Computed values

r²SCAN+rVV10 predicts that Ge-Se-As glass (38 at.% Se and 17 at.% As, balance Ge) (remark: a learned potential made the glass) has a vibrational entropy at 300 K of 4.63 k_B per atom and a zero-point energy of 28.0 meV/atom.
DFT (r2SCAN) gives SnAu3Ba4 (space group Pmm2) an energy above hull of 56 meV/atom, a cohesive energy of 3.46 eV/atom, a states at Fermi level of 0.65 per eV per atom, an unenhanced Sommerfeld coefficient of 12.24 mJ/(mol K²), a density of 7.40 g/cm³ and a formation energy with spin-orbit coupling of -0.744 eV/atom.
DFT (r2SCAN) predicts that AlCoLa3 (space group C2/m) has an energy above hull of 83 meV/atom, a cohesive energy of 4.17 eV/atom, a states at Fermi level of 0.74 per eV per atom, an unenhanced Sommerfeld coefficient of 8.75 mJ/(mol K²) and a density of 6.05 g/cm³.
PBEsol+DMFT predicts that ordered YNi2Sn0.5Si1.5 (space group Amm2) has an electronic heat capacity coefficient γ of 8.190 mJ/(mol K²).
PBEsol+DMFT gives Ag5V2 (space group I4/mmm) an electronic heat capacity coefficient γ of 19.698 mJ/(mol K²).
DFT (r2SCAN) gives NdHo3S6 (space group P21/m) an isochoric heat capacity (50 K) of 66 J/(mol K), an isochoric heat capacity (100 K) of 145 J/(mol K), an isochoric heat capacity (200 K) of 212 J/(mol K), an isochoric heat capacity (298 K) of 231 J/(mol K), an isochoric heat capacity (600 K) of 245 J/(mol K) and an isochoric heat capacity (1000 K) of 248 J/(mol K).
DFT (r2SCAN) predicts that cubic Laves phase Ru2La has an energy above hull of 62 meV/atom, a cohesive energy of 5.61 eV/atom, a states at Fermi level of 1.08 per eV per atom, an unenhanced Sommerfeld coefficient of 7.65 mJ/(mol K²) and a density of 9.96 g/cm³. In experiments on it, the Sommerfeld coefficient is 41.7 mJ/(mol K²) (roughly).
PBEsol+DMFT gives CaCo2SiGe (space group Fmm2) an electronic heat capacity coefficient γ of 5.850 mJ/(mol K²).
DFT (r2SCAN) gives LaAu3Ga7 (space group R-3c) an energy above hull of 11 meV/atom, a cohesive energy of 3.54 eV/atom, a states at Fermi level of 0.20 per eV per atom, an unenhanced Sommerfeld coefficient of 5.2 mJ/(mol K²), a density of 9.80 g/cm³ and a formation energy with spin-orbit coupling of -0.465 eV/atom.
DFT (r2SCAN) predicts that AuCu3S2 (space group P1) has an isochoric heat capacity (50 K) of 60.6 J/(mol K), an isochoric heat capacity (100 K) of 95.4 J/(mol K), an isochoric heat capacity (200 K) of 127.2 J/(mol K), an isochoric heat capacity (298 K) of 138.6 J/(mol K), an isochoric heat capacity (600 K) of 146.4 J/(mol K) and an isochoric heat capacity (1000 K) of 148.8 J/(mol K).
DFT (r2SCAN) predicts that Rb2AcOsO6 (space group Fm-3m) has an energy above hull of 16 meV/atom, a cohesive energy of 5.06 eV/atom, a states at Fermi level of 0.39 per eV per atom, an unenhanced Sommerfeld coefficient of 9.2 mJ/(mol K²), a density of 6.87 g/cm³ and a formation energy with spin-orbit coupling of -2.040 eV/atom.
PBEsol+DMFT gives LaRu12 (space group I4/mmm) an electronic heat capacity coefficient γ of 48.24 mJ/(mol K²).
DFT (r2SCAN) predicts that Rh2CaP2 (space group I4/mmm) has a vibrational entropy (50 K) of 8.0 J/(mol K), a vibrational entropy (100 K) of 36.5 J/(mol K), a vibrational entropy (200 K) of 94.5 J/(mol K), a vibrational entropy (298 K) of 137.5 J/(mol K), a vibrational entropy (600 K) of 220.5 J/(mol K) and a vibrational entropy (1000 K) of 283.0 J/(mol K).
r²SCAN, quasi-harmonic to first order, at constant pressure, with the electrons' part, if any gives PtTi2N (space group Cmcm) a heat capacity at constant pressure at 300 K by r2SCAN of 84.4 J/(mol K).
DFT (r2SCAN) gives Al2Au3 (space group Pnma) an energy above hull of 34 meV/atom, a cohesive energy of 3.82 eV/atom, a states at Fermi level of 0.21 per eV per atom, an unenhanced Sommerfeld coefficient of 2.45 mJ/(mol K²), a density of 12.27 g/cm³ and a formation energy with spin-orbit coupling of -0.352 eV/atom.
r²SCAN+U gives CuPt2RhO6 (space group Cmmm) an energy above hull of 81 meV/atom, a states at Fermi level of 0.36 per eV per atom, an unenhanced Sommerfeld coefficient of 8.6 mJ/(mol K²), a density of 9.76 g/cm³ and a formation energy with spin-orbit coupling of -0.768 eV/atom.